Computed values

In experiments on Zr on Si, the Schottky barrier for electrons is 0.55 eV (n-type, approximate typical value) and the Schottky barrier for holes is 0.55 eV ((111) face, p-type, polycrystalline contact, photoresponse). r2SCAN with HSE06 band edges gives a Zr contact on Si(100) an electron barrier of -0.0223 eV and a hole barrier of 1.14 eV.
r2SCAN predicts that Cu₃CrTe₂S₂ (space group Cmm2, No. 35) has a formation energy of -0.32 eV/atom.
r2SCAN+rVV10 predicts that Rb3ZnBr5 (space group Pnma) has a nearest neighbours (Zn–Br) of 2.39 Å and a nearest neighbours (Rb–Br) of 3.32 Å.
r2SCAN + SOC predicts that CsAu₃S₂ (space group P3̄m1, No. 164) has a undoped conductivity over relaxation time (900 K) of 4.3e-05 ×10¹⁸ per Ω m s.
As measured, GdIr2 (Fd-3m) has a formation enthalpy of -210 kJ/mol, or -0.71 eV/atom (powder, direct synthesis calorimetry). vdW-DF-cx gives cubic Laves phase GdIr₂ a formation energy of -0.78 eV/atom.
LDA gives Sr₂Ir (space group Fm3̄m, No. 225) a volume of 29.0 Å³/atom.
r2SCAN gives CdCrO4 (space group Cmcm) (at 300 K) a frequency below which heat is carried (50%) of 47 cm-1 and a frequency below which heat is carried (90%) of 133 cm-1.
r2SCAN gives MnRhAs₂ (space group Pmc2₁, No. 26) an elastic constant (C44) of 83.3 GPa, an elastic constant (C55) of 81.8 GPa and an elastic constant (C66) of 44.0 GPa.
r2SCAN+rVV10 gives SrIn (space group Fdd2) a bulk modulus of 31 GPa.
r2SCAN gives Mn₄GeAs₃ (space group Pmm2, No. 25) a resistivity times mean free path along worst axis of 16.1 ×10⁻¹⁶ Ω m² and a spin polarisation of current of 45 %.
r2SCAN+rVV10 with HSE06 band edges gives interstitial silicon (Siᵢ) in Tl₂SiS₃ (space group P1̄, No. 2) (remark: further charges may be stable) a zero phonon line (electron capture at charge +2) of 1.50 eV, a relaxation energy (electron capture at charge +2) of 0.33 eV, a mean phonon energy (electron capture at charge +2) of 26 meV, a lower bound on the Huang Rhys factor (electron capture at charge +2) of 12.9, a classical barrier to nonradiative capture (electron capture at charge +2) of 1.03 eV and an emission peak if radiative (electron capture at charge +2) of 1.17 eV.
r2SCAN+rVV10 gives Ba₆Ge₂NF (space group Fm3̄m, No. 225) an elastic constant (C11) of 81.3 GPa, an elastic constant (C12) of 16.8 GPa and an elastic constant (C44) of 22.1 GPa.
r2SCAN gives AuIn (space group P6₃/mmc, No. 194) a lowest optical phonon at the zone centre (negative if imaginary) of 55.36 cm⁻¹.
PBEsol gives YIn₃ (space group P6₃/mmc, No. 194) (remark: doubtful) a density of states within about 0.2 eV of the Fermi level of 0.423 states/eV per atom.
r2SCAN gives FePt₅Ag₂ (space group I4/mmm, No. 139) a permittivity at 633 nm (ε1) of -13 and a permittivity at 633 nm (ε2) of 28.
r2SCAN predicts that aluminium orthophosphate (space group I4̄, No. 82) (remark: signs depend on the cell's orientation) has an ions' part of the Pockels coefficient (r41) of -0.12 pm/V and an ions' part of the Pockels coefficient (r63) of -0.03 pm/V.